Task: estimate the DFT (PBEsol) result for aluminum selenide (Al2Se5) (I4/m, tetragonal).
Answer: molar heat capacity at constant pressure and 300 K 162.05 J/(mol K), absolute entropy at 298.15 K 239.89 J/(mol K) and directionally averaged long-wavelength refractive index 3.200

Q: What does DFT (PBEsol) give for magnesium strontium oxide (Mg2SrO3) (P-3m1, trigonal)?
A: The molar heat capacity at constant pressure and 300 K is 126.00 J/(mol K), the absolute entropy at 298.15 K is 118.08 J/(mol K), the directionally averaged long-wavelength refractive index is 1.926 and the refractive index difference ne − no is 0.005.

Q: What does DFT (PBEsol) give for calcium sulfide (CaS2) (I4/mcm, tetragonal)?
A: The molar heat capacity at constant pressure and 300 K is 69.09 J/(mol K), the absolute entropy at 298.15 K is 84.15 J/(mol K) and the directionally averaged long-wavelength refractive index is 2.552.

As measured, Sn (Fd-3m) has a heat capacity of 6.13 cal/(mol K) (grey tin, 283.7 K) and a standard entropy of 44.1 J/(mol K) (298.15 K, evaluated compilation).
Q: What does PET-OMAD-S (machine-learned potential) give for gray tin (Sn)?
A: The molar heat capacity at constant pressure and 300 K is 24.21 J/(mol K) and the absolute entropy at 298.15 K is 45.16 J/(mol K).

Task: estimate the DFT (PBEsol) result for niobium rhodium antimonide (NbRhSb) (F-43m, cubic) (remark: doubtful: the smearing may have much effect on the result).
Answer: molar heat capacity at constant pressure and 300 K 75.15 J/(mol K) and absolute entropy at 298.15 K 115.11 J/(mol K)